Nb12IrAu3 (Pmmm)
functional: r2SCAN
4d-projected electron count per Nb site in the occupied bands: 4.3
Nb 4d-band center vs. E_F (occupied states): -2.16 eV
5d-projected electron count per Ir site in the occupied bands: 7.7
Ir 5d-band center vs. E_F (occupied states): -3.59 eV
5d-projected electron count per Au site in the occupied bands: 9.4
Au 5d-band center vs. E_F (occupied states): -5.74 eV

ilmenite-type NiMnO3
functional: GW (G₀W₀@r²SCAN)
calculated band gap: 2.42 eV
experiment: NiMnO3 (rhombohedral, R-3): band gap 2.2 eV (nanostructure, UV-visible absorption)

K2URuO6 (Fm-3m)
functional: r2SCAN
calculated band gap: 0.00 eV

HfV2C2 (Immm)
functional: PBEsol+DMFT
largest screened d-shell local moment in the paramagnetic phase: 0.098 μ_B
largest instantaneous d-shell magnetic moment: 1.747 μ_B
quasiparticle mass enhancement 1/Z: 1.155